DFT results

compound & symmetry & case & lab value & theory & remark & result \\
\hline
Al3Pt2 & P-3m1 & at 10 GPa & - & PBEsol & - & near-Fermi-level density of states (DOS, window half-width ≈ 0.2 eV) 0.170 states/eV per atom; unscreened plasma energy averaged over polarisation directions 5.581 eV; ab-plane unscreened plasma frequency 6.088 eV; intraband plasma energy for polarisation parallel to the c axis 4.394 eV; direction-averaged resistivity scaling figure of merit (ρ_0λ) 16.50 10⁻¹⁶ Ω m²; ab-plane ρ × λ 13.85 10⁻¹⁶ Ω m² \\
NbTiN & P3m1 & - & - & LDA & - & near-Fermi-level density of states (DOS, window half-width ≈ 0.2 eV) 0.339 states/eV per atom; average Fermi velocity 2.808 10⁵ m/s \\
fcc Pt & - & - & plasma energy 6.6 eV (300 K, infrared Drude fit) & r2SCAN & - & near-Fermi-level density of states (DOS, window half-width ≈ 0.2 eV) 1.756 states/eV per atom; average Fermi velocity 4.400 10⁵ m/s; unscreened plasma energy averaged over polarisation directions 8.831 eV; direction-averaged resistivity scaling figure of merit (ρ_0λ) 3.605 10⁻¹⁶ Ω m² \\
L12 Pt3Sc & - & - & - & r2SCAN & - & near-Fermi-level density of states (DOS, window half-width ≈ 0.2 eV) 0.661 states/eV per atom; average Fermi velocity 4.086 10⁵ m/s; unscreened plasma energy averaged over polarisation directions 4.935 eV; direction-averaged resistivity scaling figure of merit (ρ_0λ) 10.26 10⁻¹⁶ Ω m² \\
body-centered tetragonal In & - & at 1 GPa & In (I4/mmm) at ambient pressure: plasma energy 10.9 eV (unrestricted Drude plus two-Lorentz fit) & AM05 & - & near-Fermi-level density of states (DOS, window half-width ≈ 0.2 eV) 0.438 states/eV per atom; average Fermi velocity 15.40 10⁵ m/s; unscreened plasma energy averaged over polarisation directions 10.96 eV; ab-plane unscreened plasma frequency 11.16 eV; intraband plasma energy for polarisation parallel to the c axis 10.56 eV; direction-averaged resistivity scaling figure of merit (ρ_0λ) 6.784 10⁻¹⁶ Ω m² \\
Lu & P63/mmc & at 1 GPa & - & PBE+D3 & - & near-Fermi-level density of states (DOS, window half-width ≈ 0.2 eV) 1.562 states/eV per atom; average Fermi velocity 3.370 10⁵ m/s \\
TiAl2 & Immm & on the lattice of Al2Cu & - & rVV10 & - & near-Fermi-level density of states (DOS, window half-width ≈ 0.2 eV) 1.238 states/eV per atom; average Fermi velocity 2.659 10⁵ m/s \\
hexagonal YSi2 & - & - & - & LDA & - & near-Fermi-level density of states (DOS, window half-width ≈ 0.2 eV) 0.614 states/eV per atom; average Fermi velocity 6.722 10⁵ m/s \\
TaHf2C3 & P-3m1 & - & - & PBE & - & near-Fermi-level density of states (DOS, window half-width ≈ 0.2 eV) 0.222 states/eV per atom \\
hcp Ag & P63/mmc & +1% biaxial strain in the (0001) plane & unstrained Ag (Fm-3m): plasma energy 9.1 eV (Drude model parameter), plasma energy 9.17 eV (Drude fit to measured dielectric function), plasma energy 8.88 eV (Drude fit to reflectance) & PBEsol & - & near-Fermi-level density of states (DOS, window half-width ≈ 0.2 eV) 0.291 states/eV per atom; average Fermi velocity 12.82 10⁵ m/s; unscreened plasma energy averaged over polarisation directions 8.944 eV; ab-plane unscreened plasma frequency 8.884 eV; intraband plasma energy for polarisation parallel to the c axis 9.061 eV; direction-averaged resistivity scaling figure of merit (ρ_0λ) 8.314 10⁻¹⁶ Ω m² \\
D022 Al3Ti & I4/mmm & - & - & PBEsol & - & near-Fermi-level density of states (DOS, window half-width ≈ 0.2 eV) 0.435 states/eV per atom; average Fermi velocity 4.654 10⁵ m/s; unscreened plasma energy averaged over polarisation directions 4.257 eV; ab-plane unscreened plasma frequency 4.363 eV; direction-averaged resistivity scaling figure of merit (ρ_0λ) 14.26 10⁻¹⁶ Ω m²; ab-plane ρ × λ 14.07 10⁻¹⁶ Ω m² \\
TiC2 & P6/mmm & on the lattice of TiB2 & - & PBEsol & - & near-Fermi-level density of states (DOS, window half-width ≈ 0.2 eV) 0.405 states/eV per atom; average Fermi velocity 6.565 10⁵ m/s \\
Al3Mo2 & I4/mmm & - & - & PBE & - & near-Fermi-level density of states (DOS, window half-width ≈ 0.2 eV) 0.538 states/eV per atom \\
AlCu2Ru & F-43m & - & - & r2SCAN & doubtful & near-Fermi-level density of states (DOS, window half-width ≈ 0.2 eV) 0.343 states/eV per atom \\
CaPd2As2 & I4/mmm & on the lattice of SrPd2As2 & - & PBEsol & - & near-Fermi-level density of states (DOS, window half-width ≈ 0.2 eV) 0.382 states/eV per atom \\
Hf2CO & R3m & on the lattice of Hf2CN & - & AM05 & - & near-Fermi-level density of states (DOS, window half-width ≈ 0.2 eV) 0.344 states/eV per atom \\
MoWP2Br2 & P-6m2 & - & - & r2SCAN & - & near-Fermi-level density of states (DOS, window half-width ≈ 0.2 eV) 0.913 states/eV per atom \\
rhombohedral Sb & - & at 0.5 GPa & - & r2SCAN & doubtful & near-Fermi-level density of states (DOS, window half-width ≈ 0.2 eV) 0.072 states/eV per atom \\
delta-Ni2Al3 & - & +3% uniaxial strain along [0001] & - & r2SCAN & - & near-Fermi-level density of states (DOS, window half-width ≈ 0.2 eV) 0.240 states/eV per atom; σ (uniaxial, tension positive) 7.996 GPa \\
rock-salt HfC & - & - & - & WC & - & near-Fermi-level density of states (DOS, window half-width ≈ 0.2 eV) 0.144 states/eV per atom \\
Ru2Si & P-62m & on the lattice of Pd2Si & - & LDA & - & near-Fermi-level density of states (DOS, window half-width ≈ 0.2 eV) 1.297 states/eV per atom; largest atomic spin magnetic moment 0.000 μ_B \\
hcp Zn & - & +2.4% biaxial strain in the (0001) plane & - & r2SCAN & doubtful: the average over energy may be far from the value at the Fermi level itself, and can even change the other way & near-Fermi-level density of states (DOS, window half-width ≈ 0.2 eV) 0.211 states/eV per atom \\
purple plague (Al2Au) & Fm-3m & +0.8% biaxial strain in the (110) plane & - & WC & - & near-Fermi-level density of states (DOS, window half-width ≈ 0.2 eV) 0.306 states/eV per atom; average Fermi velocity 10.77 10⁵ m/s \\
Pd2CuIn & P-6m2 & - & - & r2SCAN+D3(BJ) & - & near-Fermi-level density of states (DOS, window half-width ≈ 0.2 eV) 0.369 states/eV per atom; average Fermi velocity 7.045 10⁵ m/s \\